{"compound": "matteuccite (NaHSO4·H2O)", "method": "r2SCAN", "remark": "signs depend on the cell's orientation", "Pockels tensor component r33 (electronic part) [pm/V]": 0.33, "Pockels tensor component r53 (electronic part) [pm/V]": 0.01, "Pockels tensor component r31 (electronic part) [pm/V]": 0.00, "Pockels tensor component r62 (electronic part) [pm/V]": -0.30, "Pockels tensor component r21 (electronic part) [pm/V]": -0.31, "Pockels tensor component r23 (electronic part) [pm/V]": 0.13}
{"compound": "Cd3HgTeSe3", "space_group": "R3m", "method": "HSE06", "calculated E_g [eV]": 1.0}
{"compound": "C36H34N2NiO6", "space_group": "P-1", "method": "r2SCAN+rVV10", "magnitude of C_Q(Ni) [MHz]": 13.6, "maximum nickel nuclear quadrupole resonance (NQR) frequency [MHz]": 7.55}
{"compound": "FeGe2", "space_group": "C2/m", "method": "r2SCAN", "maximum spin moment within an atomic sphere [μB]": 1.69, "lab value": "FeGe2 (I4/mcm): ordered moment 1.2 μB (for Fe)"}
{"compound": "Be2Te7Cl6", "space_group": "Pnnm", "method": "r2SCAN+rVV10", "DOS effective mass m_d* of the conduction band [m_e]": 3.6, "electron effective density of states (Nc) at 300 K [cm⁻³]": 1.7e+20, "energy difference between the first and second conduction bands [eV]": 0.00, "m_h [m_e]": 1.2, "hole density-of-states effective mass [m_e]": 1.9, "hole effective density of states (Nv) at 300 K [cm⁻³]": 6.8e+19}
{"compound": "Pt3La2Ge", "space_group": "Pmm2", "method": "r2SCAN", "bulk modulus [GPa]": 108}
{"compound": "amorphous Al56Hf44 oxynitride with 30% N", "method": "r2SCAN with HSE06's shift", "remark": "a learned potential made the glass", "calculated Tauc gap [eV]": 4.038, "n(633 nm)": 2.077}
{"compound": "RbSeO2Cl", "space_group": "P21/m", "method": "r2SCAN shifted to the HSE06 gap", "n_c(589 nm)": 1.67, "b-axis refractive index at 589 nm": 1.80, "refractive index n at 589 nm for polarisation normal to (100)": 2.39}
{"compound": "FeSO4", "space_group": "C2/c", "system": "fixed CuSO4 cell", "method": "WC", "net magnetic moment μ [μB/atom]": 0.7}
{"compound": "V0.75Ti2.25O5", "space_group": "P-1", "system": "disordered solid solution", "method": "HSE06", "calculated E_g [eV]": 0.6}
{"compound": "VLaGe3", "space_group": "P63/mmc", "method": "r2SCAN", "plasma frequency [eV]": 0.69, "rms Fermi velocity ⟨v_F²⟩^(1/2) [×10⁵ m/s]": 1.86, "product of resistivity and mean free path [×10⁻¹⁶ Ω m²]": 221, "minimum unscreened plasma frequency [eV]": 0.57, "maximum plasma frequency [eV]": 0.74, "product of resistivity and electron mean free path along the most favourable axis [×10⁻¹⁶ Ω m²]": 193}
{"compound": "A15 AlMo3", "space_group": "Pm-3n", "system": "+0.75% (111) biaxial strain", "method": "PBEsol+DMFT", "largest long-lived d-shell local moment in the paramagnetic state [μB]": 0.062, "largest instantaneous d-shell magnetic moment [μB]": 1.759, "quasiparticle mass enhancement": 1.103}